We ran MACE-MPA-0 (machine-learned potential) on AlB2-type WB2 (P6/mmm) and found that its incompressibility is 259 GPa. Measurements on WB2 (P63/mmc) find a bulk modulus of 349 GPa (powder, ultrasonic).

When the Mg–Sb antisite pair in Ir3Mg2Sb (P-3m1, #164) (charge: 0) is calculated with r2SCAN meta-GGA, the close anti-site pair energy is 0.69 eV.

We ran r2SCAN meta-GGA on B3Pd7 (P63mc, #186) and found that its L* is 77, its CIE a* is 0.00 and its CIELAB chroma is 5.

When GaO6Sc3 (Cmc21, #36) is calculated with r2SCAN meta-GGA, the maximum phonon frequency is 753 1/cm, the highest LO phonon frequency at Γ is 753 1/cm, the average phonon frequency is 377 1/cm, the first-moment Debye temperature is 723 K, the maximum phonon gap is 18 1/cm and the zero-point energy is 70.1 meV atom⁻¹.

When HfRh3 (Pm-3m, #221) is calculated with optB88-vdW, the compressional wave velocity v_p is 5.36 km s⁻¹, the transverse sound velocity is 2.96 km s⁻¹ and the Debye temperature θ_D is 392 K. As measured, HfRh3 (Pm-3m) has a Debye temperature of 400 K (Cu3Au type, calorimetric, annealed 3 h at 1700 °C, low-temperature specific heat).

When MoSe2TaTe2 (P3m1, #156) ((0001) plane strained biaxially by +1.6%, remaining dimensions unchanged) is calculated with HSE06 hybrid DFT, the electronic DOS in a window of about ±0.2 eV centered on the Fermi energy is 0.385 states/eV per atom.

When CGe2Ru2Y2 (C2/m, #12) is calculated with r2SCAN meta-GGA, the ρλ product along the least favorable axis is 27.8 ×10⁻¹⁶ Ω m².

When Cr5CsSe8 (C2/m, #12) (evaluated at temperature T = 300 K) is calculated with r2SCAN meta-GGA, the κ_L along a is 2.5 W m⁻¹ K⁻¹, the κ_lat (b axis) is 5.7 W m⁻¹ K⁻¹ and the LTC along the c-axis is 2.0 W m⁻¹ K⁻¹.

We ran r²SCAN+rVV10 on an orthorhombic RuB2(100)/cubic Cu(111) stack and found that its work of separation per unit area is 3.43 J/m^2, its minimum atom–atom distance between film and substrate is 2.06 Å and its Φ(RuB2) − Φ(Cu) is 0.25 eV.

When Mo2Te6Ti (C2/m, #12) is calculated with r²SCAN+rVV10, the basal spacing of the crystal is 6.97 Å and the closest atomic contact between neighboring layers is 3.97 Å.

When KC2O4N5·2H2O (P1, #1) is calculated with r²SCAN+rVV10, the B/G ratio is 3.35, the v_l is 3.72 km s⁻¹, the transverse speed of sound is 1.72 km s⁻¹, the mean sound velocity v_m is 1.94 km s⁻¹, the Debye temperature θ_D is 260 K and the κ_ph,min is 0.81 W m⁻¹ K⁻¹.

We ran r²SCAN+rVV10 on AmBr6Cu (C2/m, #12) and found that its NN Cu–Br separation is 2.46 Å and its NN Am–Br separation is 2.71 Å.

We ran HSE06 + spin-orbit coupling on holes in the valence band of trirubidium hydrogen diselenate (Rb3HSe2O8) (C2/c, #15) (remark: The holes are so heavy that they may hop rather than move in bands, which the calculation assumes) and found that its Seebeck coefficient S at room temperature and doping concentration 1e+18 cm⁻³ is 705 uV/K, its Seebeck coefficient S at room temperature and doping concentration 1e+19 cm⁻³ is 507 uV/K and its Seebeck coefficient S at room temperature and doping concentration 1e+20 cm⁻³ is 309 uV/K.

When an ErAs contact on In2AsP(001) is calculated with r2SCAN meta-GGA, the γ_int is 0.998 J/m^2.

We ran r2SCAN meta-GGA on Mn2Pd2Au5 (Cc) and found that its E_f is -0.28 eV atom⁻¹.

When CuFNb2O6Sr (I-4m2, #119) is calculated with r2SCAN meta-GGA, the F 2p orbital occupancy per atom is 5.7 and the centre of gravity of the occupied F 2p states with respect to the top of the valence band is -6.12 eV.